First-principles data

GdAg2FeO4 [P-3m1] by r²SCAN+U → E_form -1.7 eV atom⁻¹
SrCu3Al5 [Cmcm] by r2SCAN → E_form -0.3 eV atom⁻¹
KGa3Te8Cl12 [R32] by r²SCAN+rVV10 → E_form -1.0 eV atom⁻¹
Ba2AuBi [Fm-3m] by r²SCAN+rVV10 → E_form -1.0 eV atom⁻¹
RbCuTiS3 [P2_1/m] by r2SCAN → E_form -1.3 eV atom⁻¹
NH4Be(NH3)F3·NH3 [P212121] by r²SCAN+rVV10 → E_form -1.2 eV atom⁻¹
BaCe2AgS5 [I4/mcm] by r2SCAN → E_form -1.9 eV atom⁻¹
Ba4RhAsBr2 [P2/m] by r²SCAN+rVV10 → E_form -1.5 eV atom⁻¹
GdInSe2 [R-3m] by MACE-MPA-0 (machine-learned potential) → E_form -1.3 eV atom⁻¹
MoPt6Ag [P4/mmm] by r2SCAN → E_form -0.2 eV atom⁻¹
MgCdSn4O6 [Pm] by r²SCAN+D3(BJ) → E_form -1.5 eV atom⁻¹
Li4CeSc3S8 [R-3m] by r2SCAN → E_form -2.0 eV atom⁻¹
NbZr3N4 [Pmmm] by SOGGA11 → E_form -1.7 eV atom⁻¹
Ti6WIn [R-3m] by r2SCAN → E_form -0.1 eV atom⁻¹
TlCdSF [R-3m] by r²SCAN+rVV10 → E_form -1.2 eV atom⁻¹
CuMg2AlS4 [I-42m] by HSE06 → E_form -1.3 eV atom⁻¹
Cs2NaInBr4 [P2/m] by r²SCAN+rVV10 → E_form -1.6 eV atom⁻¹
CaBiRh2O6 [R3] by r2SCAN → E_form -1.5 eV atom⁻¹
rock salt PmN by r2SCAN → E_form -1.7 eV atom⁻¹
ScPd7 [Fm-3m] by r2SCAN → E_form -0.5 eV atom⁻¹
CuPt2TiO7 [P-1] by r²SCAN+U → E_form -1.4 eV atom⁻¹
VNi5Ga4 [P4/mmm] by r2SCAN → E_form -0.3 eV atom⁻¹
Ga(SH)S [Pna21] by r2SCAN → E_form -0.6 eV atom⁻¹
A15 Nb3Pb by SCAN → E_form 0.0 eV atom⁻¹ [experimental value: formation enthalpy = -41.6 kJ/mol (high-temperature direct synthesis calorimetry)]
RbAmO3 [Pm-3m] by r2SCAN → E_form -2.4 eV atom⁻¹
TaNbCTe2 [C2/m] by r²SCAN+D3(BJ) → E_form -0.6 eV atom⁻¹
RbLi2PuCl6 [R-3] by r²SCAN+rVV10 → E_form -2.3 eV atom⁻¹
NbNiAl2 [P4/mmm] by r2SCAN → E_form -0.5 eV atom⁻¹
wurtzite BBi by r²SCAN+rVV10 → E_form 0.8 eV atom⁻¹
KBC [P-6m2] by PBEsol → E_form 0.2 eV atom⁻¹
Tb3Ag3Ga8 [Immm] by r2SCAN → E_form -0.5 eV atom⁻¹
KNa4PI2 [R-3m] by r2SCAN → E_form -1.0 eV atom⁻¹